{"compound": "1T-Te2Ti", "space_group": "P-3m1", "method": "r2SCAN+rVV10", "average atomic volume at 300 K [Å³ per atom]": 27.76, "mass density at 300 K [g/cm3]": 6.04, "static bulk modulus B0 [GPa]": 28, "modulus of hydrostatic compression at a temperature of 0 K [GPa]": 27, "modulus of hydrostatic compression at a temperature of 300 K [GPa]": 24, "constant-pressure heat capacity at 300 K [J/(mol K)]": 73.5, "lab value": "volume 26.76 Å³/atom (diffraction), density 6.28 g/cm³, bulk modulus 28.6 GPa (1T, CdI2-type trigonal, powder, high-pressure synchrotron XRD)"}
{"compound": "IrNi2Ta2", "space_group": "P4/mbm", "method": "r²SCAN", "E_above_hull [meV per atom]": 21, "cohesive energy (E_coh) [eV atom⁻¹]": 6.93, "Fermi-level density of states [per eV per atom]": 0.32, "band-structure Sommerfeld coefficient γ_band [mJ/(mol K²)]": 3.75, "calculated density [g/cm3]": 15.95, "formation energy E_f calculated with spin–orbit coupling (SOC) [eV atom⁻¹]": -0.468}
{"compound": "Te2V", "space_group": "R3m", "method": "PBEsol+DMFT", "electronic specific heat coefficient [mJ/(mol K²)]": 19.263}
{"compound": "HfNbSeTe3", "space_group": "Pm", "method": "PBEsol+DMFT", "electronic specific heat coefficient [mJ/(mol K²)]": 8.940}
{"compound": "LaTaO4", "space_group": "Cmc21", "method": "r2SCAN, quasi-harmonic to first order, at constant pressure, with the electrons' part, if any", "CP (r²SCAN, T = 300 K) [J/(mol K)]": 118.8}
{"compound": "Ge2Sc4Sn", "space_group": "I-42d", "method": "r²SCAN", "E_above_hull [meV per atom]": 29, "cohesive energy (E_coh) [eV atom⁻¹]": 4.71, "Fermi-level density of states [per eV per atom]": 0.16, "band-structure Sommerfeld coefficient γ_band [mJ/(mol K²)]": 2.59, "calculated density [g/cm3]": 4.93, "formation energy E_f calculated with spin–orbit coupling (SOC) [eV atom⁻¹]": -0.837}
{"compound": "LaRh5SnP2", "space_group": "P4/mmm", "method": "r²SCAN", "E_above_hull [meV per atom]": 71, "cohesive energy (E_coh) [eV atom⁻¹]": 5.43, "Fermi-level density of states [per eV per atom]": 0.40, "band-structure Sommerfeld coefficient γ_band [mJ/(mol K²)]": 8.55, "calculated density [g/cm3]": 8.38, "formation energy E_f calculated with spin–orbit coupling (SOC) [eV atom⁻¹]": -0.847}
{"compound": "Be24Mg6S5Se25", "space_group": "P-4m2", "system": "element: Mg", "method": "r2SCAN+rVV10, harmonic, at constant volume", "Cv (r2SCAN, harmonic, T = 298 K) [J/(mol K)]": 1212}
{"compound": "Ge2NiPdY", "space_group": "I-4m2", "method": "r²SCAN", "E_above_hull [meV per atom]": 35, "cohesive energy (E_coh) [eV atom⁻¹]": 4.87, "Fermi-level density of states [per eV per atom]": 0.58, "band-structure Sommerfeld coefficient γ_band [mJ/(mol K²)]": 6.80, "calculated density [g/cm3]": 7.74}
{"compound": "NNiSr2Zn", "space_group": "P4/mmm", "method": "PBEsol+DMFT", "electronic specific heat coefficient [mJ/(mol K²)]": 4.100}
{"compound": "Ni3PZn2", "space_group": "R-3m", "method": "r²SCAN", "E_above_hull [meV per atom]": 45, "cohesive energy (E_coh) [eV atom⁻¹]": 3.71, "Fermi-level density of states [per eV per atom]": 0.55, "band-structure Sommerfeld coefficient γ_band [mJ/(mol K²)]": 7.86, "calculated density [g/cm3]": 7.92}
{"compound": "Co5Ta", "space_group": "P-62m", "method": "PBEsol+DMFT", "electronic specific heat coefficient [mJ/(mol K²)]": 49.422}